Computed values

Within HSE06, PbZnSnS3 [P3m1] (on the lattice of PbCdSnS3) is found to have a calculated smallest valence-to-conduction band gap at the same k-point of 0.790 eV.
a Sr2ZnNAs(100) slab [P2_1/m] (thickness t = 19.5 Å) was studied in HSE06, where its calculated smallest valence-to-conduction band gap at the same k-point equals 1.103 eV.
Within PBEsol, a free-standing 2D crystal of WMoO6 is found to have a calculated smallest valence-to-conduction band gap at the same k-point of 2.120 eV.
Within HSE06, CsCl-type SrTe (at p = 1 GPa) is found to have a calculated smallest valence-to-conduction band gap at the same k-point of 1.022 eV, a m_h* (harmonic average over directions) of 0.262 mₑ and a median ħω of optical transitions of 5.274 eV. Measurements on SrTe (Fm-3m) at ambient pressure find a smallest direct gap of 3.6 eV (optical spectroscopy).
Within HSE06+D3, tetragonal CHN [I4mm] (at 1.5 GPa) is found to have a calculated smallest valence-to-conduction band gap at the same k-point of 8.296 eV.
wurtzite CdO (+2% strain applied along the [11-20] axis) was studied in r2SCAN, where its calculated smallest valence-to-conduction band gap at the same k-point equals 0.149 eV. In experiments on CdO (Fm-3m), the smallest direct gap is 2.29 eV (polycrystal, optical, degenerate n-type, annealed at 1000 C, Burstein shifted, photocurrent spectroscopy).
Within B3LYP, MgSnO2 [I4mm] ((100) biaxial strain, ε = +1%) is found to have a calculated smallest valence-to-conduction band gap at the same k-point of 3.574 eV.
stannite-type Cu2ZnSiTe4 ((001) biaxial strain, ε = +0.8%) was studied in HSE06, where its calculated smallest valence-to-conduction band gap at the same k-point equals 1.125 eV. In experiments on unstrained Cu2ZnSiTe4 (stannite, I-42m), the band gap is 1.47 eV (300 K, direct).
Within HSE06, InAlAsSb [Pmm2] (+2.4% strain applied along the [010] axis) is found to have a calculated smallest valence-to-conduction band gap at the same k-point of 0.622 eV.
Zn2SnPbW2O12 [P-3] was studied in evGW0@r²SCAN, where its calculated smallest valence-to-conduction band gap at the same k-point equals 2.714 eV.
Ca4LaB3O10 [Cm] (at p = 5 GPa) was studied in RS-DDH, where its calculated smallest valence-to-conduction band gap at the same k-point equals 7.711 eV.
a MgCN2(110) slab [I-42d] (thickness t = 15.8 Å) was studied in MS1 (remark: doubtful: the cells may differ in a second way, such as a distortion that only some of them made, so their differences needn't come from the stated change), where its calculated smallest valence-to-conduction band gap at the same k-point equals 4.585 eV.
Cd3HgSTe3 [P3m1] (ε = -1.5% along [11-20], all other strain components zero) was studied in HSE06, where its calculated smallest valence-to-conduction band gap at the same k-point equals 0.341 eV.
Within HSE06, CdSn4Se5 [I4/m] is found to have a calculated smallest valence-to-conduction band gap at the same k-point of 0.452 eV.
AuGaSe2 [P-4m2] (on the lattice of AgGaSe2) was studied in r²SCAN0, where its calculated smallest valence-to-conduction band gap at the same k-point equals 0.823 eV.
Cs2Na2ZrS3Se [P1] (at the lattice parameters of Cs2Ag2ZrS3Se) was studied in HSE06, where its calculated smallest valence-to-conduction band gap at the same k-point equals 3.823 eV.